First-principles data

According to r2SCAN, plutonium iron carbide (PuFeC2) (space group P4/nmm) has a bare Drude plasma energy of 1.30 eV, a position of the lowest plasmon resonance of 17.85 eV, a solar-weighted absorptance of an optically thick sample of 47 %, a visible transmittance T_vis at a film thickness of 10 nm of 24 % and a mean imaginary part of the interband dielectric function from 800 to 2500 nm of 31. At the r2SCAN level, Ta6FeIn (space group Pm-3) shows a modulus of elasticity in shear of 86.7 GPa, a modulus of elasticity of 225 GPa, a Poisson's ratio of 0.30, a volumetric mass density of 14.8 g/cc, a modulus of hydrostatic compression of 185 GPa and a universal anisotropy factor AU of 0.58. According to r2SCAN, scandium rhodium boride (ScRh3B4) (space group P63/m) has a (ρλ)_max (worst transport axis) of 81.0 ×10⁻¹⁶ Ω m². According to r2SCAN+rVV10, intermetallic Ca2EuBi2 (space group P-3m1) has an electron effective mass in the ab plane of 0.46 m₀ and an electron effective mass me* along the c direction of 1.8 m₀. According to r2SCAN+rVV10, the (101) face of silver cadmium indium selenide (AgCd2InSe4) (space group I-42m) (top layer half a plane of Ag, then Se) has a γ_surf of 0.51 J/m². At the r2SCAN level, NdCdPO (space group R-3m) shows an energy separation between the two highest valence bands of 0.00 eV. At the r2SCAN+rVV10 shifted to the HSE06 gap level, rock-salt PbTe (space group Fm-3m) shows a linear absorption coefficient (direct transitions, 589 nm) of 70 per μm and a limiting efficiency of a 0.5-micrometre-thick solar cell based on the direct absorption spectrum of 27.7 %. According to PBEsol, ordered Ga0.25Al0.75N (space group R3m) (at 8 GPa) has a calculated lowest direct band-gap energy E_dir of 3.338 eV. As measured, Ga0.25Al0.75N (alloy, P63mc) has a band gap of 5.2 eV (film, doped, 295 K, photoluminescence). At the a learned potential level, amorphous Ge–Sb–Se (38 at.% Ge, 21 at.% Sb and 41 at.% Se) shows a specific mass of 5.004 g/cc, a number density (ρN) of 35.229 atoms/nm³ and a ⟨r⟩ of 3.110. At the r2SCAN with HSE06 band edges level, the point defect Na_Ca in CaSeO4 (space group I41/a) shows a zero-phonon energy for electron capture at a centre of charge 0 of 4.37 eV, a relaxation energy for electron capture in charge state 0 of 1.37 eV, an average phonon energy ⟨ħω⟩ for electron trapping at a defect of charge 0 of 62 meV, a HR factor S, lower limit (e⁻ capture, charge state 0) of 22.0, a classical CC-diagram barrier to nonradiative electron trapping by a defect of charge 0 of 1.64 eV and a PL band maximum ħω_max for radiative capture of a CBM electron in charge state 0 of 3.00 eV. According to r2SCAN, intermetallic MgFeIr6 (space group P4/mmm) has a modulus of elasticity in shear of 131 GPa, a modulus of elasticity of 339 GPa, a Poisson's ratio of 0.30, a volumetric mass density of 18.1 g/cc, a modulus of hydrostatic compression of 279 GPa and a universal anisotropy factor AU of 0.74. According to r2SCAN, Nb3Al3C (space group Fd-3m) has a nearest-neighbour bond length d(Nb–C) of 2.22 Å and a first-neighbor distance r(Al–Al) of 2.58 Å.